Calculated properties

Crystal  Space group  System  Functional  Remark  Result  experiment
Cu4HfTe4  I-42m  -  DFT-HSE06  -  calculated least direct gap 2.25 eV; calculated band gap with spin-orbit coupling 1.87 eV  -
YbNbF7  P21/m  -  DFT-r2SCAN  -  energy of formation -3.7 eV per atom  -
Sr3In4Ge4  Immm  -  DFT-r2SCAN  -  interband ε2 (3 eV) 17; interband ε2 (5 eV) 4.2  -
BaSrCa2Pd  P4/mmm  -  DFT-r2SCAN  -  volume 42 Å³ per atom  -
Mg4VO5  I4/m  for T = 300 K  r²SCAN+U  -  lattice thermal conductivity 33 W/(m K); isotopically pure lattice thermal conductivity 35 W/(m K); lattice thermal conductivity in 100 nm grains 18 W/(m K); lattice thermal diffusivity 10 mm²/s; isochoric heat capacity 3.27 MJ/(m³ K); heat capacity weighted anharmonic linewidth percent of frequency 0.67  -
Sr2CuNiN2  P21/m  -  DFT-r2SCAN  -  calculated least direct gap 0.27 eV; calculated band gap with spin-orbit coupling 0.25 eV  -
Rh4Pd5Si4  I4/m  -  DFT-r2SCAN  -  field gradient Vzz (Rh) 1.81 ×10²¹ V/m²; field gradient's asymmetry (Rh) 0.82; field gradient Vzz (Si) 3.06 ×10²¹ V/m²; field gradient's asymmetry (Si) 0.46  -
Zr6RuPd  I4/mmm  -  DFT-r2SCAN  -  unscreened plasma energy of free electrons 3.82 eV; least unscreened plasma energy over polarisations 3.41 eV; lowest plasmon 10.43 eV; plasmonic quality −ε1/ε2 at 633 nm 0.31; sunlight absorbed by an opaque piece 37 %; daylight through a 10 nm film 21 %  -
2H-silicon carbide  -  under biaxial strain of -0.75% in the (11-20) plane  Tersoff (force field)  -  volume 10 Å³ per atom  unstrained SiC (P63mc): volume = 10.34 Å³/atom (diffraction)
MgMnTe2  P-4m2  -  DFT-HSE06  -  calculated band gap 3.3 eV  -
BaPdSi  P213  holes  r²SCAN + SOC  The undoped crystal's own electrons and holes change the coefficient by 10 μV/K or more up to 10²¹ per cm³ at 300 K, up to 10²¹ at 600 K and up to 10²¹ at 900 K, and the second set's often at heavier doping and lower temperature too. Those values hang on the overlap, and on giving electrons and holes the same relaxation time. HSE06 gives these bands no gap  Seebeck coefficient at 300 K (doping 1e+18 per cm³) 8 μV/K; Seebeck coefficient at 300 K (doping 1e+19 per cm³) 8 μV/K; Seebeck coefficient at 300 K (doping 1e+20 per cm³) 8 μV/K; Seebeck coefficient at 300 K (doping 1e+21 per cm³) 9 μV/K  -
RbCdClBr2  P21/m  -  DFT-PBEsol  -  volume 32 Å³ per atom  -
CsCu2Br3  Cmcm  -  r²SCAN+rVV10  -  electron mass (along b) 0.34 m_e; electron mass (along a) 0.34 m_e; electron mass (along c) 0.39 m_e  -
TiOsRuSi  F-43m  -  DFT-PBEsol  -  calculated gap between filled and empty levels 0.000 eV  -
Ca2TiSnSi2O10  P-1  H_i  r²SCAN with HSE06 band edges  further charges may be stable  transition level above valence band (+1/0) 3.71 eV; transition level below conduction band (+1/0) 1.33 eV  -
K2PbIn2O6  C2/m  -  DFT-r2SCAN  -  volume 16 Å³ per atom  -